* MgTaN$_{2}$ in I4$_{1}$/amd: DFT-r2SCAN vibrational contribution to the entropy at 50 K 4.0 J/(mol K), vibrational contribution to the entropy at 100 K 16.0 J/(mol K), vibrational contribution to the entropy at 200 K 43.2 J/(mol K), vibrational contribution to the entropy at 298 K 68.8 J/(mol K), vibrational contribution to the entropy at 600 K 127.2 J/(mol K), vibrational contribution to the entropy at 1000 K 175.6 J/(mol K)
* LiFePO$_{4}$ in Cmcm: r2SCAN+U vibrational contribution to the entropy at 50 K 4.2 J/(mol K), vibrational contribution to the entropy at 100 K 22.4 J/(mol K), vibrational contribution to the entropy at 200 K 69.3 J/(mol K), vibrational contribution to the entropy at 298 K 110.6 J/(mol K), vibrational contribution to the entropy at 600 K 207.2 J/(mol K), vibrational contribution to the entropy at 1000 K 289.1 J/(mol K); vs experiment: LiFePO4 (Pnma): standard entropy 131 J/(mol K) (powder, 298.15 K, integration of heat capacity measured from 2 K)
* Y2WO6 in P2/c: DFT-r2SCAN vibrational contribution to the entropy at 50 K 9.0 J/(mol K), vibrational contribution to the entropy at 100 K 38.7 J/(mol K), vibrational contribution to the entropy at 200 K 108.0 J/(mol K), vibrational contribution to the entropy at 298 K 169.2 J/(mol K), vibrational contribution to the entropy at 600 K 303.3 J/(mol K), vibrational contribution to the entropy at 1000 K 412.2 J/(mol K); vs experiment: standard entropy 155 J/(mol K)
* MgSe in R3m: r2SCAN+rVV10 vibrational contribution to the entropy at 50 K 8.6 J/(mol K), vibrational contribution to the entropy at 100 K 22.8 J/(mol K), vibrational contribution to the entropy at 200 K 47.2 J/(mol K), vibrational contribution to the entropy at 298 K 64.8 J/(mol K), vibrational contribution to the entropy at 600 K 98.0 J/(mol K), vibrational contribution to the entropy at 1000 K 123.2 J/(mol K); vs experiment: MgSe (phase not stated): standard entropy 62.8 J/(mol K) (298 K)
* Na$_{5}$Sn$_{2}$ in R-3m: DFT-r2SCAN vibrational contribution to the entropy at 50 K 53.2 J/(mol K), vibrational contribution to the entropy at 100 K 130.9 J/(mol K), vibrational contribution to the entropy at 200 K 237.3 J/(mol K), vibrational contribution to the entropy at 298 K 303.8 J/(mol K), vibrational contribution to the entropy at 600 K 424.2 J/(mol K), vibrational contribution to the entropy at 1000 K 513.1 J/(mol K)
* Hf3O3N2 in Cmcm: DFT-r2SCAN vibrational contribution to the entropy at 50 K 11.2 J/(mol K), vibrational contribution to the entropy at 100 K 41.6 J/(mol K), vibrational contribution to the entropy at 200 K 104.8 J/(mol K), vibrational contribution to the entropy at 298 K 159.2 J/(mol K), vibrational contribution to the entropy at 600 K 277.6 J/(mol K), vibrational contribution to the entropy at 1000 K 373.6 J/(mol K)
* gamma2-Mn5Al8 in R3m: DFT-r2SCAN vibrational contribution to the entropy at 50 K 16 J/(mol K), vibrational contribution to the entropy at 100 K 77 J/(mol K), vibrational contribution to the entropy at 200 K 217 J/(mol K), vibrational contribution to the entropy at 298 K 326 J/(mol K), vibrational contribution to the entropy at 600 K 540 J/(mol K), vibrational contribution to the entropy at 1000 K 702 J/(mol K)
* ordered LiTa$_{0.75}$Nb$_{0.25}$O$_{3}$ in R3: DFT-r2SCAN vibrational contribution to the entropy at 50 K 4.0 J/(mol K), vibrational contribution to the entropy at 100 K 18.5 J/(mol K), vibrational contribution to the entropy at 200 K 55.5 J/(mol K), vibrational contribution to the entropy at 298 K 89.0 J/(mol K), vibrational contribution to the entropy at 600 K 163.5 J/(mol K), vibrational contribution to the entropy at 1000 K 224.0 J/(mol K)
* Ca$_{2}$CoZrO$_{6}$ in P2$_{1}$/c: r2SCAN+U vibrational contribution to the entropy at 50 K 7 J/(mol K), vibrational contribution to the entropy at 100 K 36 J/(mol K), vibrational contribution to the entropy at 200 K 115 J/(mol K), vibrational contribution to the entropy at 298 K 185 J/(mol K), vibrational contribution to the entropy at 600 K 337 J/(mol K), vibrational contribution to the entropy at 1000 K 459 J/(mol K)
* BiCrSe$_{3}$ in P2$_{1}$/m: r2SCAN+rVV10 vibrational contribution to the entropy at 50 K 27.0 J/(mol K), vibrational contribution to the entropy at 100 K 74.0 J/(mol K), vibrational contribution to the entropy at 200 K 145.0 J/(mol K), vibrational contribution to the entropy at 298 K 191.5 J/(mol K), vibrational contribution to the entropy at 600 K 276.5 J/(mol K), vibrational contribution to the entropy at 1000 K 340.0 J/(mol K)
* CsIn$_{5}$S$_{8}$ in C2/m: DFT-r2SCAN vibrational contribution to the entropy at 50 K 80 J/(mol K), vibrational contribution to the entropy at 100 K 192 J/(mol K), vibrational contribution to the entropy at 200 K 371 J/(mol K), vibrational contribution to the entropy at 298 K 496 J/(mol K), vibrational contribution to the entropy at 600 K 731 J/(mol K), vibrational contribution to the entropy at 1000 K 907 J/(mol K)
* V23C6 in Fm-3m: DFT-r2SCAN vibrational contribution to the entropy at 50 K 20 J/(mol K), vibrational contribution to the entropy at 100 K 116 J/(mol K), vibrational contribution to the entropy at 200 K 371 J/(mol K), vibrational contribution to the entropy at 298 K 589 J/(mol K), vibrational contribution to the entropy at 600 K 1041 J/(mol K), vibrational contribution to the entropy at 1000 K 1398 J/(mol K)
* CaZn2F6 in P-31m: DFT-r2SCAN vibrational contribution to the entropy at 50 K 16.2 J/(mol K), vibrational contribution to the entropy at 100 K 60.3 J/(mol K), vibrational contribution to the entropy at 200 K 153.9 J/(mol K), vibrational contribution to the entropy at 298 K 226.8 J/(mol K), vibrational contribution to the entropy at 600 K 371.7 J/(mol K), vibrational contribution to the entropy at 1000 K 484.2 J/(mol K)
* AuSiF$_{6}$ in P-1: r2SCAN+rVV10 vibrational contribution to the entropy at 50 K 21.6 J/(mol K), vibrational contribution to the entropy at 100 K 56.8 J/(mol K), vibrational contribution to the entropy at 200 K 122.4 J/(mol K), vibrational contribution to the entropy at 298 K 176.8 J/(mol K), vibrational contribution to the entropy at 600 K 296.8 J/(mol K), vibrational contribution to the entropy at 1000 K 393.6 J/(mol K)
* Sr$_{2}$CaWO$_{6}$ in P2$_{1}$/c: DFT-r2SCAN vibrational contribution to the entropy at 50 K 18 J/(mol K), vibrational contribution to the entropy at 100 K 65 J/(mol K), vibrational contribution to the entropy at 200 K 156 J/(mol K), vibrational contribution to the entropy at 298 K 229 J/(mol K), vibrational contribution to the entropy at 600 K 383 J/(mol K), vibrational contribution to the entropy at 1000 K 505 J/(mol K)
* Hg$_{3}$VS$_{2}$F$_{6}$ in C2/m: r2SCAN+U+rVV10 vibrational contribution to the entropy at 50 K 68 J/(mol K), vibrational contribution to the entropy at 100 K 151 J/(mol K), vibrational contribution to the entropy at 200 K 283 J/(mol K), vibrational contribution to the entropy at 298 K 380 J/(mol K), vibrational contribution to the entropy at 600 K 574 J/(mol K), vibrational contribution to the entropy at 1000 K 724 J/(mol K)
* Sr2CoSi2O7 in P-421m: r2SCAN+U vibrational contribution to the entropy at 50 K 18 J/(mol K), vibrational contribution to the entropy at 100 K 67 J/(mol K), vibrational contribution to the entropy at 200 K 161 J/(mol K), vibrational contribution to the entropy at 298 K 238 J/(mol K), vibrational contribution to the entropy at 600 K 408 J/(mol K), vibrational contribution to the entropy at 1000 K 550 J/(mol K)
* NiSi in Pmmn: DFT-r2SCAN vibrational contribution to the entropy at 50 K 2.0 J/(mol K), vibrational contribution to the entropy at 100 K 10.4 J/(mol K), vibrational contribution to the entropy at 200 K 30.8 J/(mol K), vibrational contribution to the entropy at 298 K 47.2 J/(mol K), vibrational contribution to the entropy at 600 K 79.6 J/(mol K), vibrational contribution to the entropy at 1000 K 104.6 J/(mol K); vs experiment: NiSi (Pnma): standard entropy 44.4 J/(mol K) (298 K)
* CaGa$_{2}$As$_{2}$ in P6$_{3}$/mmc: DFT-r2SCAN vibrational contribution to the entropy at 50 K 17.0 J/(mol K), vibrational contribution to the entropy at 100 K 57.0 J/(mol K), vibrational contribution to the entropy at 200 K 124.5 J/(mol K), vibrational contribution to the entropy at 298 K 170.0 J/(mol K), vibrational contribution to the entropy at 600 K 254.5 J/(mol K), vibrational contribution to the entropy at 1000 K 318.0 J/(mol K)
* CoGaRhO4 in P4122: r2SCAN+U vibrational contribution to the entropy at 50 K 4.9 J/(mol K), vibrational contribution to the entropy at 100 K 23.1 J/(mol K), vibrational contribution to the entropy at 200 K 71.4 J/(mol K), vibrational contribution to the entropy at 298 K 116.9 J/(mol K), vibrational contribution to the entropy at 600 K 220.5 J/(mol K), vibrational contribution to the entropy at 1000 K 305.2 J/(mol K)
* YAl in Cmcm: DFT-r2SCAN vibrational contribution to the entropy at 50 K 6.0 J/(mol K), vibrational contribution to the entropy at 100 K 21.4 J/(mol K), vibrational contribution to the entropy at 200 K 47.2 J/(mol K), vibrational contribution to the entropy at 298 K 65.2 J/(mol K), vibrational contribution to the entropy at 600 K 98.8 J/(mol K), vibrational contribution to the entropy at 1000 K 124.0 J/(mol K)
* EuPtGe$_{3}$ in I4mm: DFT-r2SCAN vibrational contribution to the entropy at 50 K 28.5 J/(mol K), vibrational contribution to the entropy at 100 K 79.0 J/(mol K), vibrational contribution to the entropy at 200 K 151.5 J/(mol K), vibrational contribution to the entropy at 298 K 198.5 J/(mol K), vibrational contribution to the entropy at 600 K 284.0 J/(mol K), vibrational contribution to the entropy at 1000 K 347.5 J/(mol K)
* Zr6CoGa2 in P-62m: DFT-r2SCAN vibrational contribution to the entropy at 50 K 31.5 J/(mol K), vibrational contribution to the entropy at 100 K 111.6 J/(mol K), vibrational contribution to the entropy at 200 K 240.3 J/(mol K), vibrational contribution to the entropy at 298 K 324.0 J/(mol K), vibrational contribution to the entropy at 600 K 477.0 J/(mol K), vibrational contribution to the entropy at 1000 K 591.3 J/(mol K)
* ordered Cs$_{0.5}$K$_{0.5}$CaSb in P4mm: r2SCAN+rVV10 vibrational contribution to the entropy at 50 K 28.8 J/(mol K), vibrational contribution to the entropy at 100 K 64.2 J/(mol K), vibrational contribution to the entropy at 200 K 110.1 J/(mol K), vibrational contribution to the entropy at 298 K 138.6 J/(mol K), vibrational contribution to the entropy at 600 K 190.2 J/(mol K), vibrational contribution to the entropy at 1000 K 228.3 J/(mol K)
* Sr$_{2}$CaTe$_{3}$ in P-3m1: r2SCAN+rVV10 vibrational contribution to the entropy at 50 K 41.4 J/(mol K), vibrational contribution to the entropy at 100 K 111.0 J/(mol K), vibrational contribution to the entropy at 200 K 203.4 J/(mol K), vibrational contribution to the entropy at 298 K 261.0 J/(mol K), vibrational contribution to the entropy at 600 K 364.2 J/(mol K), vibrational contribution to the entropy at 1000 K 440.4 J/(mol K)
* Hg$_{3}$Te$_{2}$Br$_{2}$ in I2$_{1}$3: r2SCAN+rVV10 vibrational contribution to the entropy at 50 K 109.2 J/(mol K), vibrational contribution to the entropy at 100 K 203.0 J/(mol K), vibrational contribution to the entropy at 200 K 314.3 J/(mol K), vibrational contribution to the entropy at 298 K 382.2 J/(mol K), vibrational contribution to the entropy at 600 K 503.3 J/(mol K), vibrational contribution to the entropy at 1000 K 592.2 J/(mol K)
* Co$_{2}$C in Pnnm: DFT-r2SCAN vibrational contribution to the entropy at 50 K 2.1 J/(mol K), vibrational contribution to the entropy at 100 K 12.6 J/(mol K), vibrational contribution to the entropy at 200 K 37.5 J/(mol K), vibrational contribution to the entropy at 298 K 58.5 J/(mol K), vibrational contribution to the entropy at 600 K 103.8 J/(mol K), vibrational contribution to the entropy at 1000 K 140.1 J/(mol K); vs experiment: standard entropy 17.8 cal/(mol K) (orthorhombic, 298 K)
* NO$_{3}$Br in P2$_{1}$2$_{1}$2$_{1}$: r2SCAN+rVV10 vibrational contribution to the entropy at 50 K 19.5 J/(mol K), vibrational contribution to the entropy at 100 K 46.5 J/(mol K), vibrational contribution to the entropy at 200 K 87.5 J/(mol K), vibrational contribution to the entropy at 298 K 118.0 J/(mol K), vibrational contribution to the entropy at 600 K 184.0 J/(mol K), vibrational contribution to the entropy at 1000 K 241.0 J/(mol K)
* Sn2Sb2Te5 in P-3m1: r2SCAN+rVV10 vibrational contribution to the entropy at 50 K 89.1 J/(mol K), vibrational contribution to the entropy at 100 K 207.9 J/(mol K), vibrational contribution to the entropy at 200 K 352.8 J/(mol K), vibrational contribution to the entropy at 298 K 441.0 J/(mol K), vibrational contribution to the entropy at 600 K 596.7 J/(mol K), vibrational contribution to the entropy at 1000 K 711.0 J/(mol K)
* ZrFe4P2 in P42/mnm: DFT-r2SCAN vibrational contribution to the entropy at 50 K 12.6 J/(mol K), vibrational contribution to the entropy at 100 K 51.8 J/(mol K), vibrational contribution to the entropy at 200 K 129.5 J/(mol K), vibrational contribution to the entropy at 298 K 188.3 J/(mol K), vibrational contribution to the entropy at 600 K 303.1 J/(mol K), vibrational contribution to the entropy at 1000 K 390.6 J/(mol K)
* Cs$_{3}$Sc$_{2}$Cl$_{9}$ in R-3c: r2SCAN+rVV10 vibrational contribution to the entropy at 50 K 98 J/(mol K), vibrational contribution to the entropy at 100 K 235 J/(mol K), vibrational contribution to the entropy at 200 K 430 J/(mol K), vibrational contribution to the entropy at 298 K 557 J/(mol K), vibrational contribution to the entropy at 600 K 794 J/(mol K), vibrational contribution to the entropy at 1000 K 972 J/(mol K)
* lacroixite (NaAl(PO$_{4}$)F): DFT-r2SCAN vibrational contribution to the entropy at 50 K 4.8 J/(mol K), vibrational contribution to the entropy at 100 K 22.4 J/(mol K), vibrational contribution to the entropy at 200 K 70.4 J/(mol K), vibrational contribution to the entropy at 298 K 116.8 J/(mol K), vibrational contribution to the entropy at 600 K 224.8 J/(mol K), vibrational contribution to the entropy at 1000 K 318.4 J/(mol K)